{"compound": "iodine(III) chloride", "space_group": "P-1", "method": "r²SCAN+rVV10", "effective electron mass at 6° to the [101] direction [m0]": 0.36, "effective electron mass at 22° to the [11−1] direction [m0]": 0.66, "effective electron mass at 22° to the [1−10] direction [m0]": 12}
{"compound": "Co3Cu3Sn2", "space_group": "Pm", "method": "MACE-MPA-0 (machine-learned potential)", "remark": "doubtful: it relaxed to a cell whose proportions differ from the given one's by over 8%", "B_0 [GPa]": 150}
{"compound": "Ca3Pd2Zn9", "space_group": "Immm", "method": "r2SCAN", "average atomic basin volume of calcium from Bader analysis [Å^3]": 13.7, "average atomic basin volume of palladium from Bader analysis [Å^3]": 21.8, "average atomic basin volume of zinc from Bader analysis [Å^3]": 18.5}
{"compound": "Ba3In2O6", "space_group": "I4/mmm", "system": "Mg atom occupying an In lattice site (Mg_In)", "method": "r²SCAN with HSE06 band edges", "spectral width of the emission at T = 300 K (e⁻ capture, initial q = 0) [eV]": 0.54}
{"compound": "Cs2I4O11", "space_group": "P21/c", "system": "S on O's site, site 4e at 0.4 0.03 0.61", "method": "DD-RSH-CAM", "trap level E_t − E_v (4+/2+) [eV]": 2.23, "trap depth E_c − E_t (4+/2+) [eV]": 3.64, "trap level E_t − E_v (2+/0) [eV]": 2.36, "trap depth E_c − E_t (2+/0) [eV]": 3.51}
{"compound": "KBaP", "space_group": "F-43m", "method": "PBEsol", "frequency of the lowest Γ-point optical mode (negative values denote imaginary frequencies) [1/cm]": 115.8, "birefringence n_∥ − n_⊥ relative to the optic axis": 0.000}
{"compound": "24R-carborundum", "space_group": "R3m", "system": "B atom occupying a C lattice site (B_C), 3a (0, 0, 0.24)", "method": "HSE06", "trap level E_t − E_v (1+/0) [eV]": 0.00, "trap depth E_c − E_t (1+/0) [eV]": 2.60, "trap level E_t − E_v (0/1-) [eV]": 0.83, "trap depth E_c − E_t (0/1-) [eV]": 1.78, "experimental value": "SiC (phase not stated): defect level above the valence band 350 meV (for B, acceptor, activation energy at low doping), defect level above the valence band 0.3 eV (for B, acceptor, approximate)"}
{"compound": "ceria (cerium(IV) oxide)", "method": "PBE", "zone-center transverse-optic mode frequency ω_TO [1/cm]": 254, "experimental value": "zone-centre TO phonon 274 cm⁻¹ (F1u mode)"}
{"compound": "CuGaTeSe", "space_group": "I2_12_12_1", "method": "r²SCAN+rVV10", "Pugh's ratio B/G": 2.18, "longitudinal sound velocity v_L [km/s]": 4.21, "shear wave velocity [km/s]": 2.25, "average sound velocity [km/s]": 2.51, "Debye temperature (Θ_D) [K]": 258, "glass limit of κ_lat [W/mK]": 0.58}
{"compound": "Zr6PdBi2", "space_group": "P31m", "system": "Pb atom occupying a Bi lattice site (Pb_Bi), 1 out of 6", "method": "HSE06", "mean density of states in a window of roughly ±0.4 eV centred on E_F [states/eV per atom]": 0.541}
{"compound": "SrCu2GaS4", "space_group": "I-42m", "method": "r2SCAN", "minimum gallium–sulfur bond distance d_min [Å]": 2.27, "minimum copper–sulfur bond distance d_min [Å]": 2.37, "minimum strontium–sulfur bond distance d_min [Å]": 2.99}
{"compound": "CdSr2RhO5", "space_group": "Immm", "method": "PBEsol+DMFT", "largest persistent d-electron local moment in the paramagnet [μB]": 0.271, "largest instantaneous d-shell moment m_inst [μB]": 1.358, "quasiparticle mass enhancement": 1.304}
{"compound": "monolayer phosphorene on Tl(10-10)", "method": "r²SCAN+rVV10", "unrelaxed work of separation W_sep [J m-2]": 0.484, "interfacial spacing [Å]": 2.946, "work function Φ of the contact [eV]": 3.674, "E_vac(with sheet) − E_vac(without sheet) [eV]": 0.677}
{"compound": "Ag2ZnSiSSe3", "space_group": "Cm", "system": "-2.4% biaxial strain in the (100) plane", "method": "HSE06", "calculated direct gap E_g,dir [eV]": 1.774, "E_strained − E_unstrained [meV per atom]": 8.362, "average in-plane stress (tensile positive) [GPa]": -2.332}
{"compound": "Cd4Se3O", "space_group": "Cm", "method": "HSE06", "calculated band-gap energy [eV]": 0.66}
{"compound": "SnIn6Te10", "space_group": "R-3m", "method": "r²SCAN+D3(BJ)", "calculated band-gap energy [eV]": 0.00}
{"compound": "silicon(IV) oxide", "space_group": "C222_1", "system": "p-type conduction", "method": "HSE06+SOC", "thermopower at 600 K for a doping level of 1e+18 cm⁻³ [uV/K]": 769, "thermopower at 600 K for a doping level of 1e+19 cm⁻³ [uV/K]": 571, "thermopower at 600 K for a doping level of 1e+20 cm⁻³ [uV/K]": 373, "thermopower at 600 K for a doping level of 1e+21 cm⁻³ [uV/K]": 182}
{"compound": "Ti2V2CN3", "space_group": "Imm2", "method": "PET-OMat-S (machine-learned potential)", "formation energy per atom [eV atom⁻¹]": -1.23}
{"compound": "hexagonal lanthanum(III) oxide", "space_group": "P-3m1", "system": "H-vacancy pair (H_i–V_O)", "method": "HSE06", "remark": "the atom fills the vacancy", "net spin magnetic moment m_s at defect charge +1 [μB]": 0}
{"compound": "SrLaScO4", "space_group": "Cmc21", "method": "an estimate of Ce³⁺'s light (PBEsol ΔSCF and a learned potential's force constants, scaled to measurement)", "estimated photon energy of 5d → 4f emission from trivalent cerium [eV]": 2.67}
{"compound": "c-trihafnium tetranitride", "system": "Lu atom occupying a Hf lattice site (Lu_Hf), 1 out of 24", "method": "HSE06", "calculated largest eigenvalue gap in the neighborhood of the Fermi level [eV]": 1.930, "calculated energy gap between occupied and unoccupied states [eV]": 0.000, "experimental value": "undoped Hf3N4 (cubic Th3P4 type, I-43d): band gap 1.8 eV (nearly direct; spectroscopy combined with theory, soft X-ray spectroscopy)"}
{"compound": "LiNi3O4", "space_group": "C2/m", "method": "DFT (HSE06)", "E_g (HSE06 starting point for G₀W₀) [eV]": 1.59}
{"compound": "ordered In0.5Al0.5I2", "space_group": "P2_1/m", "method": "HSE12s", "calculated largest eigenvalue gap in the neighborhood of the Fermi level [eV]": 3.360, "calculated energy gap between occupied and unoccupied states [eV]": 3.360}
{"compound": "ZrTa2O7", "space_group": "P21/c", "method": "r²SCAN+rVV10", "formation energy per atom [eV atom⁻¹]": -3.32}